Calculated properties

formula & space group & system & experimental value & theory & remark & result \\
\hline
Y₂PtGa₂ & C2/m, no. 12 & (010) surface plane, 8.5 Å film & - & DFT-LDA & doubtful: the cells may differ in a second way, such as a distortion that only some of them made, so their differences needn't come from the stated change & DOS near E_F (about ±0.2 eV) 0.651 states/eV per atom \\
MgScCuP₂ & P3m1, no. 156 & - & - & rev-vdW-DF2 & - & DOS near E_F (about ±0.2 eV) 0.078 states/eV per atom \\
In₄GaN₄As & I-4m2, no. 119 & - & - & hybrid DFT (HSE06) & - & DOS near E_F (about ±0.2 eV) 0.089 states/eV per atom \\
Nb2CSe2 & P-3m1 & sheet, 1 layer & - & DFT (r2SCAN) & - & DOS near E_F (about ±0.2 eV) 0.184 states/eV per atom \\
YNiCuSi₂ & I-4m2, no. 119 & (100) surface plane, 7.9 Å film & - & DFT-LDA & - & DOS near E_F (about ±0.2 eV) 0.631 states/eV per atom \\
ScPdIn2 & P4/mmm & - & - & DFT (r2SCAN) & doubtful & DOS near E_F (about ±0.2 eV) 0.651 states/eV per atom \\
MgHf₃C & Pm-3m, no. 221 & - & - & hybrid DFT (HSE06) & - & DOS near E_F (about ±0.2 eV) 0.341 states/eV per atom \\
Mo₂IrO₆ & P-3m1, no. 164 & at 10 GPa & - & DFT (r2SCAN) & not the ground state & DOS near E_F (about ±0.2 eV) 0.172 states/eV per atom; spin polarisation near the Fermi level -15.43 %; maximum site-projected spin moment 1.381 μ_B \\
TiNb₂Si₃Ge₃ & C2, no. 5 & - & - & DFT (r2SCAN) & - & DOS near E_F (about ±0.2 eV) 0.254 states/eV per atom \\
Hf₄FeGa & P4/mcc, no. 124 & (101) surface plane, 8.3 Å film & - & MS1 & - & DOS near E_F (about ±0.2 eV) 1.173 states/eV per atom \\
Co₂B & I4/mcm, no. 140 & +1.6% biaxial strain in the (001) plane & unstrained Co2B (tetragonal CuAl2-type, I4/mcm): ordered moment = 0.8 μB (for Co) & AM05+SOC & - & DOS near E_F (about ±0.2 eV) 1.201 states/eV per atom; maximum site-projected spin moment 0.999 μ_B; maximum absolute local orbital moment 0.038 μ_B \\
D019 WIr₃ & - & +2.25% shear strain between [11-20] and [1-100] & - & mBEEF & - & DOS near E_F (about ±0.2 eV) 0.518 states/eV per atom \\
GaAuBi₂ & R3m, no. 160 & at 3 GPa & - & hybrid DFT (HSE06) & - & DOS near E_F (about ±0.2 eV) 0.397 states/eV per atom; mean magnitude of the group velocity on the Fermi surface 7.203 10⁵ m/s \\
CaFeCoP₂ & I-4m2, no. 119 & - & - & PBEsol+U+SOC & - & DOS near E_F (about ±0.2 eV) 0.523 states/eV per atom \\
Ba₂CuNiGe₆ & Amm2, no. 38 & - & - & DFT (r2SCAN) & - & DOS near E_F (about ±0.2 eV) 0.315 states/eV per atom \\
SrPd₂Sn₂ & P4/nmm, no. 129 & - & - & DFT (PBEsol) & - & DOS near E_F (about ±0.2 eV) 0.486 states/eV per atom \\
IrPtNiSi₃ & Pmm2, no. 25 & on the lattice of CoPtNiSi3 & - & DFT-LDA & - & DOS near E_F (about ±0.2 eV) 0.461 states/eV per atom \\
CaAu2AgZn2 & P-3m1 & (11-20) surface, 8.9 Å film & - & DFT (PBEsol) & doubtful & DOS near E_F (about ±0.2 eV) 0.427 states/eV per atom \\
Mn₃FeB₃C & Pm, no. 6 & - & - & DFT (r2SCAN) & - & DOS near E_F (about ±0.2 eV) 0.444 states/eV per atom; spin polarisation near the Fermi level -7.33 %; maximum site-projected spin moment 2.453 μ_B \\
Au₄In & Imma, no. 74 & on the lattice of Pt4In & - & DFT (PBEsol) & doubtful & DOS near E_F (about ±0.2 eV) 0.301 states/eV per atom \\
Cu₇Sn & Fm-3m, no. 225 & - & - & DFT (r2SCAN) & - & DOS near E_F (about ±0.2 eV) 0.285 states/eV per atom \\
TaPCl & Cm, no. 8 & -2% biaxial strain in the (001) plane & - & rev-vdW-DF2 & - & DOS near E_F (about ±0.2 eV) 0.413 states/eV per atom; energy difference ΔE with respect to the unstrained lattice 6.277 meV per atom; average in-plane stress (tensile positive) -2.296 GPa \\
MnCu₄In & F-43m, no. 216 & +1% uniaxial strain along [110] & unstrained MnCu4In (P63mc): ordered moment = 4.5 μB (for Mn, at 22 K, by neutron diffraction) & DFT (r2SCAN) & - & DOS near E_F (about ±0.2 eV) 0.323 states/eV per atom; spin polarisation near the Fermi level 25.25 %; maximum site-projected spin moment 4.303 μ_B; energy difference ΔE with respect to the unstrained lattice 0.549 meV per atom; uniaxial stress σ (positive in tension) 1.321 GPa \\
RhAu₈ & I4/mmm, no. 139 & +3% uniaxial strain along [001], other dimensions held & - & DFT (PBEsol) & - & DOS near E_F (about ±0.2 eV) 0.491 states/eV per atom; energy difference ΔE with respect to the unstrained lattice 8.271 meV per atom; uniaxial stress σ (positive in tension) 5.418 GPa \\
LaPd₄Au & Cmmm, no. 65 & on the lattice of LaPd4Cu & - & r2SCAN-L & - & DOS near E_F (about ±0.2 eV) 0.503 states/eV per atom \\
NaCl-type PuBi & - & - & ordered moment = 0.5 μB (for Pu) & hybrid DFT (HSE06) & - & DOS near E_F (about ±0.2 eV) 1.367 states/eV per atom; spin polarisation near the Fermi level 81.13 %; maximum site-projected spin moment 5.200 μ_B \\
MoP & Pnma, no. 62 & - & - & DFT-LDA & - & DOS near E_F (about ±0.2 eV) 0.514 states/eV per atom \\
PtPdHgIn & Pmmm, no. 47 & - & - & optB86b-vdW & - & DOS near E_F (about ±0.2 eV) 0.450 states/eV per atom; mean magnitude of the group velocity on the Fermi surface 6.608 10⁵ m/s \\
Os₄FeGa₅ & P4/mmm, no. 123 & - & - & DFT (PBEsol) & - & DOS near E_F (about ±0.2 eV) 0.840 states/eV per atom; spin polarisation near the Fermi level -15.95 %; maximum site-projected spin moment 1.038 μ_B \\
Ti₄Zn & I4/mmm, no. 139 & +2.4% biaxial strain in the (100) plane, other dimensions held & - & DFT (r2SCAN) & - & DOS near E_F (about ±0.2 eV) 1.224 states/eV per atom; energy difference ΔE with respect to the unstrained lattice 15.46 meV per atom; average in-plane stress (tensile positive) 5.954 GPa \\
YB2C & Pbam & (100) surface, 10.0 Å film & - & MS-B86bl & - & DOS near E_F (about ±0.2 eV) 0.201 states/eV per atom \\